DFT results

r2SCAN+U run on iron(III) borate (FeBO3) (Pnma) finished: shear modulus = 90.8 GPa, Young's modulus = 234 GPa, Poisson ratio = 0.29, density = 4.10 g/cm³, hydrostatic bulk modulus = 183 GPa, universal anisotropy index = 0.33 [experiment: FeBO3 (rhombohedral calcite-type, low-pressure high-spin, R-3c): bulk modulus 200.1 GPa (single crystal, 298 K, single-crystal XRD); FeBO3 (trigonal, R-3c): shear modulus 115.1 GPa (298 K, Hill average from measured single-crystal stiffnesses, Brillouin scattering), Poisson's ratio 0.28 (298 K, Hill average of single-crystal stiffnesses, Brillouin scattering), density 4.28 g/cm³ (298 K, X-ray density)]
r2SCAN+rVV10 run on amorphous WO3 (remark: a learned potential made the glass; the cells have voids) finished: harmonic heat capacity (500 K) = 0.370 J/(g K), harmonic heat capacity (600 K) = 0.386 J/(g K)
r²SCAN run on Y2CoGa3 (Cm) finished: log moment slope with log volume = 1.09, hydrostatic bulk modulus = 78.4 GPa
r²SCAN run on Y2Ru3PtSi4 (P-4m2) finished: unscreened plasma energy of free electrons = 3.95 eV, least unscreened plasma energy over polarisations = 3.64 eV, lowest plasmon = 17.79 eV, sunlight absorbed by an opaque piece = 46 %, daylight through a 10 nm film = 27 %, width of hyperbolic range = 0.00 eV
PBEsol run on Sr2Fe2OS2Cl2 (I4/mmm), +1% uniaxial strain along [001] finished: lowest optical phonon at the zone centre (negative if imaginary) = -52.09 cm⁻¹
PET-MAD-S 1.6+D3(BJ) (machine-learned potential) run on NaMg4PAs2 (P4/mmm) finished: formation energy = -0.7 eV/atom
r²SCAN run on NiRh5Ga6 (C2/m) finished: permittivity at 633 nm (ε1) = 1.5, permittivity at 633 nm (ε2) = 13
HSE06 run on Li2CoSiO4 (Pna21) finished: electronic permittivity = 2.87, refractive index = 1.69, birefringence = 0.038, reflectance below the gap = 0.066, electronic polarisability = 7.51 Å³ per formula unit
r2SCAN+rVV10 run on monolayer BiOBr on Ti(10-11) (remark: the sheet didn't stay whole) finished: unrelaxed work of separation = 2.64 J/m², spacing = 1.96 Å, work function of the contact = 4.18 eV, change of vacuum level on adding the sheet = 0.794 eV
r²SCAN run on Cu2AgZn3 (P4/mmm) finished: resistivity times mean free path along worst axis = 9.42 ×10⁻¹⁶ Ω m²
r2SCAN+rVV10 run on Sn5Se7 (C2/m) (remark: may be too low, without LO-TO splitting) finished: highest phonon frequency = 203 cm-1
r²SCAN run on AuIrS2 (P6_3/mmc), at 600 K finished: cubic forces at classical thermal displacements percent of harmonic = 18, four phonon percent of heat carrying phonons scattering = 19, tunnelling percent of conductivity = 0.00